Simulation summary

| Crystal | Symmetry | Case | observed | Method | Average volume per atom [Å³ per atom] |
|---|---|---|---|---|---|
| CuRe2O8 | P-1 | - | - | r²SCAN+rVV10 | 15.1 |
| Cs₂AgCuO₂ | #38 | - | - | r²SCAN | 28.0 |
| Ca₂ThBr₆ | #156 | - | - | rev-vdW-DF2 | 31.3 |
| HgTaVO6 | Cm | - | - | r²SCAN+D4 | 12.8 |
| NaSiH3 | R3m | - | - | r²SCAN | 17.8 |
| CdI2-type MnI₂ | - | - | - | HSE06 | 38.1 |
| Nd₂Ti₂O₇ | #2 | - | Nd2Ti2O7 (P21): volume 12.26 Å³/atom (293 K, diffraction) | r²SCAN | 12.4 |
| K₂PtH₆ | #225 | - | - | PBE | 15.4 |
| Na2NiRuAs2 | Ibam | - | - | r²SCAN | 18.3 |
| rock-salt RbCl | #225 | - | volume 35.63 Å³/atom (diffraction) | PBE | 37.6 |
| rock-salt BaO | Fm-3m | - | - | r²SCAN | 21.3 |
| Rb4Fe3Cl12 | I4/mmm | - | - | HSE06 | 27.3 |
| cubic perovskite BaNbO₃ | - | - | volume 13.18 Å³/atom (diffraction) | r²SCANh | 13.7 |
| Cs₄LuSc₃O₈ | #19 | - | - | r²SCAN | 21.0 |
| CsNaLa₂O₄ | #11 | - | - | r²SCAN+rVV10 | 18.8 |
| LuCuGe | Pnma | - | - | PBEsol | 17.1 |
| K₂Ge₄O₉ | #176 | - | K2Ge4O9 (P-3c1): volume 13.23 Å³/atom (295 K, diffraction) | r²SCAN | 13.8 |
| Li₆Co₃I₁₄ | #2 | - | - | r²SCAN+rVV10 | 36.0 |
| α-Sr2VO4 | I4/mmm | - | volume 13.22 Å³/atom (diffraction) | r²SCAN+rVV10 | 12.9 |
| BaAl₂Si₂ | #139 | - | BaAl2Si2 (Pnma): volume 23.17 Å³/atom (90 K, diffraction) | PET-OMAD-S (machine-learned potential) | 21.3 |
| PtAl₃ | #187 | - | - | LDA | 15.3 |
| Sc₂AlN₃ | #139 | - | - | PET-OMat-S+D3(BJ) (machine-learned potential) | 10.4 |
| Ac2ZrSe5 | Pnma | - | - | r²SCAN | 26.8 |
| PbHf(PO₄)₂ | #12 | - | - | r²SCAN+rVV10 | 13.8 |
| NbMo | #67 | - | - | PBEsol | 16.3 |
| LaAuSn | #187 | - | - | r²SCAN | 26.4 |
| wurtzite ZnS | #186 | +3% biaxial strain in the (0001) plane | unstrained ZnS (P63mc): volume 19.81 Å³/atom (diffraction) | PET-OMat-S+D3(BJ) (machine-learned potential) | 20.3 |
| WB | P-6m2 | - | WB (I41/amd): volume 10.27 Å³/atom (diffraction) | LDA | 11.0 |
| KBrO₃ | #160 | - | volume 16.95 Å³/atom (diffraction) | r²SCAN | 16.9 |
| Ra(PF₆)₂ | #2 | - | - | r²SCAN+rVV10 | 13.2 |
| C40 VSi₂ | #181 | - | volume 12.82 Å³/atom (diffraction) | PBEsol | 12.5 |
| nickeline (NiAs) | P63/mmc | at 2 GPa | NiAs (P63/mmc) at ambient pressure: volume 14.07 Å³/atom (diffraction) | PET-OMAD-S (machine-learned potential) | 13.8 |